V6ZnHgN (space group I4/mmm) / r2SCAN / density of states within about 0.4 eV of the Fermi level 0.874 states/eV per atom / energy of mixing from V6Zn2N and V6Hg2N in the P4/mmm structure 5.001 meV/atom
Au3GaSbBi (space group P21/m) / WC / density of states within about 0.4 eV of the Fermi level 0.373 states/eV per atom
tetragonal Zr6Pb2O (space group P4/mnc), neutral interstitial oxygen, 36-atom cell / HSE06 / density of states within about 0.4 eV of the Fermi level 0.501 states/eV per atom
tetragonal ScTiCu4In2 (space group P4/mmm), neutral scandium vacancy, 32-atom cell / r2SCAN / density of states within about 0.4 eV of the Fermi level 0.385 states/eV per atom
monoclinic La6GeTe3S2 (space group C2/m), +2.4% uniaxial strain along [010], other dimensions held / LDA / density of states within about 0.4 eV of the Fermi level 0.441 states/eV per atom
PtIn5 (space group I4/mcm) / r2SCAN+SOC / density of states within about 0.4 eV of the Fermi level 0.251 states/eV per atom
orthorhombic Zr5Nb3Pd2 (space group Amm2) / HSE06 (remark: doubtful: it relaxed to a cell whose proportions differ from the given one's by over 8%) / density of states within about 0.4 eV of the Fermi level 0.728 states/eV per atom / energy of mixing from Nb4Pd and Zr4Pd in the Fmmm structure 92.94 meV/atom
rhombohedral Mg2Sc2Ag3 (space group R-3m), tungsten-on-scandium substitution, 1 in 8 / HSE06 / density of states within about 0.4 eV of the Fermi level 0.483 states/eV per atom
Hf2NbS3Te3 (space group P3m1), neutral Hf interstitial, 36-atom cell / v2-sregTM / density of states within about 0.4 eV of the Fermi level 0.333 states/eV per atom
Al6N4PAs (space group P3m1), on the lattice of Ga6N4PAs / rSCAN / density of states within about 0.4 eV of the Fermi level 0.060 states/eV per atom
tetragonal La2PoTe (space group P4/mmm) / rev-vdW-DF2 / density of states within about 0.4 eV of the Fermi level 0.583 states/eV per atom / energy of mixing from LaPo and LaTe in the Fm-3m structure 8.082 meV/atom
trigonal Sn2In2Te5 (space group P-3m1), P-3m1 order with 29% unlike pairs / rev-vdW-DF2 / density of states within about 0.4 eV of the Fermi level 0.375 states/eV per atom
Zr2VGaN (space group Cmc21) / PBEsol / density of states within about 0.4 eV of the Fermi level 0.593 states/eV per atom / shear modulus (Hill average) 93.63 GPa / Young's modulus (Hill average) 235.1 GPa / highest zone-centre vibration of the computed cell 587.3 cm⁻¹ / energy of mixing from Zr3GaN and V3GaN in the Cmcm structure 81.86 meV/atom / Poisson's ratio (Hill average) 0.256
trigonal HfSeTe (space group P3m1) / vdW-DF3-opt1 / density of states within about 0.4 eV of the Fermi level 0.252 states/eV per atom
Ca2PtAuN (space group P4/mmm) / r2SCAN / density of states within about 0.4 eV of the Fermi level 0.422 states/eV per atom
SrRh2Sb2 (space group P3221) / optB88-vdW / density of states within about 0.4 eV of the Fermi level 0.427 states/eV per atom
IrGe4 (space group P3121), -4.5% biaxial strain in the (0001) plane, other dimensions held / HISS / density of states within about 0.4 eV of the Fermi level 0.175 states/eV per atom / energy relative to the unstrained cell 77.28 meV/atom / mean in-plane stress, positive in tension -17.75 GPa
trigonal CoNiIr4Si4 (space group P-3m1), 2 + 2 superlattice / AM05 / density of states within about 0.4 eV of the Fermi level 0.363 states/eV per atom
Mn2FeGaC (space group P4/mmm), neutral Fe-on-Ga antisite, 30-atom cell / EV93 / density of states within about 0.4 eV of the Fermi level 0.774 states/eV per atom / spin polarisation near the Fermi level -17.54 % / net spin moment of the cell 48.18 μB / largest spin moment on one atom 3.016 μB
tetragonal MgNd2CoCd (space group P4/mmm) / MVS (remark: doubtful) / density of states within about 0.4 eV of the Fermi level 1.729 states/eV per atom / spin polarisation near the Fermi level 65.20 % / largest spin moment on one atom 3.356 μB
tetragonal Mg2PdBi (space group P4/mmm) / HSE06 / density of states within about 0.4 eV of the Fermi level 0.308 states/eV per atom
L12 Ni3Ga / LDA / density of states within about 0.4 eV of the Fermi level 1.194 states/eV per atom / largest spin moment on one atom 0.000 μB
monoclinic Sn5Ge2Si5 (space group Pm), lead-on-tin substitution (next to 1 Ge and 3 Sn), 1 in 10 / optB88-vdW / density of states within about 0.4 eV of the Fermi level 0.121 states/eV per atom
tetragonal U2RhIn8 (space group P4/mmm) / HSE06 (remark: not the ground state) / density of states within about 0.4 eV of the Fermi level 0.316 states/eV per atom / spin polarisation near the Fermi level -5.81 % / largest spin moment on one atom 2.586 μB [experiment: ordered moment = 1.7 μB (single crystal, for U, single-crystal neutron diffraction)]